First-principles data

We ran HSE06 hybrid DFT on Pd₄Ti₂ZrAs₄ (Pm) and found that its calculated bandgap energy is 0.0 eV. We ran HSE06 hybrid DFT on AlNiRuMn (F4̄3m) and found that its calculated bandgap energy is 0.0 eV. When SnInLi₆ (P6̄m2) (on the lattice of Mg6InSn) is calculated with HSE06 hybrid DFT, the calculated bandgap energy is 0.0 eV. We ran mBJ on Cu₁₂Sb₄S₁₃ tetrahedrite (on the r2SCAN structure) and found that its calculated bandgap energy is 0.0 eV. We ran r2SCAN meta-GGA on Sc₃Se₄ (Cmmm) and found that its calculated bandgap energy is 0.0 eV. We ran rev-vdW-DF2 on Ta₂WNbTe₈ (Pmm2) (on the lattice of NbWRe2Te8) and found that its calculated bandgap energy is 0.0 eV. When Cr₂NiNa₃S₆ (C2/m) is calculated with HSE06 hybrid DFT, the calculated bandgap energy is 0.8 eV. We ran r2SCAN meta-GGA on SnNiCa (P2₁/c) and found that its calculated bandgap energy is 0.0 eV. When ZnCdMg₄O₆ (Pm) is calculated with HSE06 hybrid DFT, the calculated bandgap energy is 3.2 eV. When ScY₂K₃Se₆ (C2/m) is calculated with HSE06 hybrid DFT, the calculated bandgap energy is 2.6 eV. When H₅NCl₂ (Imm2) (+3.6% shear strain between [010] and [001]) is calculated with r2SCAN+D3(BJ), the calculated bandgap energy is 6.2 eV. When VNbN₂ (Pmm2) (1 + 1 superlattice) is calculated with AM05, the calculated bandgap energy is 0.0 eV. When LiCuMgSnS4 (Pc) is calculated with HSE06 hybrid DFT, the calculated bandgap energy is 2.4 eV. We ran r2SCAN+rVV10 on PuSrTl₂Se₄ (P2/m) and found that its calculated bandgap energy is 0.2 eV. When GaFeSrP (P4/nmm) is calculated with HSE06 hybrid DFT, the calculated bandgap energy is 0.0 eV. When CaSi₂B₂O₈ (P1̄) is calculated with GW (G₀W₀@r2SCAN), the calculated bandgap energy is 9.8 eV. We ran HSE06 hybrid DFT on PbSnO3 (R-3) and found that its calculated bandgap energy is 4.1 eV. In the lab, PbSnO3 (Fd-3m) shows a band gap of 2.8 eV (powder, UV-vis diffuse reflectance). We ran DD-RSH-CAM with spin-orbit coupling on Th₃Sb₂F₆ (P6̄2m) and found that its calculated bandgap energy is 1.3 eV. We ran r2SCAN+U on CrRb₃F₆ (Fm3̄m) and found that its calculated bandgap energy is 4.3 eV. We ran HSE06 hybrid DFT on HfMnAu4 (P4/mmm) (at 8 GPa) and found that its calculated bandgap energy is 0.0 eV. When LiSO3Br (C2/m) is calculated with HSE06 hybrid DFT, the calculated bandgap energy is 5.0 eV. When Ni₉CoSb₂ (P4/mmm) is calculated with r2SCAN meta-GGA, the calculated bandgap energy is 0.0 eV. We ran r2SCAN meta-GGA on Ga₇Ba₈ (P2₁3) and found that its calculated bandgap energy is 0.1 eV. When FeRuGa (P21/m) is calculated with HSE06 hybrid DFT, the calculated bandgap energy is 0.0 eV.